DFT results

## BiMnNa (P4/nmm)
HSE06 results
hole conductivity effective mass (directional harmonic mean): 0.245 m_0
max. atomic spin moment ms: 4.528 Bohr magnetons
experiment: ordered moment = 4.5 μB (for Mn, give or take 0.1, at 16 K, by neutron diffraction)

## AgPdMg2 (P4/mmm)
r2SCAN results
Ag quadrupolar asymmetry parameter ηQ: 0.00

## La2AgC (Cmcm)
r2SCAN results
PDOS(EF) of lanthanum 5d orbitals per eV per atom of La: 0.67
PDOS(EF) of lanthanum 4f orbitals per eV per atom of La: 0.063
PDOS(EF) of silver 4d orbitals per eV per atom of Ag: 0.029
PDOS(EF) of carbon 2p orbitals per eV per atom of C: 0.21

## wurtzite ZnSe (P63mc), at 300 K
r2SCAN results
lattice contribution to the thermal conductivity parallel to a: 17 W/m·K
lattice contribution to the b-axis thermal conductivity: 17 W/m·K
LTC along the c-axis: 18 W/m·K
experiment: ZnSe (F-43m): thermal conductivity = 19 W/(m K) (300 K), thermal conductivity = 18 W/(m K) (polycrystal, CVD)

## NpMgEu2O6 (C2/m)
r2SCAN+U results
Fermi-level density of states: 1.00 per eV per atom

## Ga4Au3La (P4/mmm)
r2SCAN results
Fermi-level density of states: 0.43 per eV per atom

## PtSnS (Pca21)
r2SCAN+rVV10 results
elastic shear modulus: 69 GPa
Young's modulus: 177 GPa

## LaB3O6 (C2/c), point defect La_i
HSE06 results
charge-state transition level (3+/2+) referenced to the VBM: 4.35 eV
charge-state transition level (3+/2+) under the CBM: 3.05 eV
acceptor ionization energy (0/1-): 6.07 eV
charge-state transition level (0/1-) under the CBM: 1.32 eV

## PdSrSb (I41md)
r2SCAN+rVV10 results
R at λ = 450 nm: 41 %
R at λ = 550 nm: 42 %
R at λ = 633 nm: 47 %
R at λ = 650 nm: 46 %

## GdY2Mg3Ru2Pt (Amm2)
r2SCAN results
Fermi-level density of states: 0.30 per eV per atom

## PtVB (Cmcm)
r2SCAN results
formation energy: -0.67 eV atom⁻¹

## NiYB2 (Amm2), under 4 GPa pressure
r2SCAN results
lowest optical phonon frequency at Γ (imaginary shown as negative): 151.9 cm-1